r²SCAN+rVV10 run on C8H12F6N4O6S2Zn (space group P-1) finished: calculated least direct gap = 5.07 eV
r2SCAN meta-GGA run on sodium chromium titanium sulfide Na2Cr2TiS6 (space group C2/m) finished: mean phonon frequency (Na) = 157 cm-1, mean phonon frequency (Cr) = 221 cm-1, mean phonon frequency (Ti) = 181 cm-1, mean phonon frequency (S) = 253 cm-1
DFT-LDA run on C2N4O4Se3 (space group C2/c) (remark: doubtful) finished: hole mass (harmonic mean over directions) = 3.086 m_e
r²SCAN+U run on calcium vanadium fluoride Ca4VF10 (space group C2/m) finished: largest spin moment within a sphere = 2.36 μB
r2SCAN meta-GGA run on calcium nickel oxide CaNi2O5 (space group Pmmn) finished: energy of formation = -1.4 eV per atom
HSE06 + spin-orbit coupling run on KNO2 (space group Cm), holes finished: Seebeck coefficient at 900 K (doping 1e+18 per cm³) = 846 μV/K, Seebeck coefficient at 900 K (doping 1e+19 per cm³) = 647 μV/K, Seebeck coefficient at 900 K (doping 1e+20 per cm³) = 449 μV/K, Seebeck coefficient at 900 K (doping 1e+21 per cm³) = 252 μV/K
r2SCAN meta-GGA run on Fe-Sn compound FeSn4 (space group Cmme) finished: density = 7.04 g/cm³, energy above competing phases = 242 meV/atom, cohesive energy = 3.30 eV/atom, states at Fermi level = 0.54 per eV per atom
DFT-LDA run on orthorhombic B3Ni4 finished: lattice constant a = 11.689 Å, lattice constant b = 2.958 Å, lattice constant c = 6.425 Å [observed: a = 11.954, b = 2.982, c = 6.568 Å (diffraction, on the paper's own axes)]
r2SCAN meta-GGA run on KNaTeO3·3H2O (space group P31c) finished: mean electron mass = 1.50 electron masses
HSE06 hybrid DFT run on Ti0.75Zr0.25O2 (space group Pbca), random alloy finished: calculated band gap = 4.1 eV
r2SCAN meta-GGA run on sodium niobium sulfide NaNbS2 (space group P63/mmc), at a temperature of 600 K finished: lattice thermal conductivity within one 100 nm grain (a) = 6.5 W/(m K), lattice thermal conductivity within one 100 nm grain (b) = 6.5 W/(m K), lattice thermal conductivity within one 100 nm grain (c) = 1.7 W/(m K)
r²SCAN+rVV10 run on chalcopyrite CdGeAs2 (space group I-42d), at 300 K finished: median free path (heat carriers) = 220 nm, median speed (heat carriers) = 2.1 km/s, median lifetime (heat carriers) = 82 ps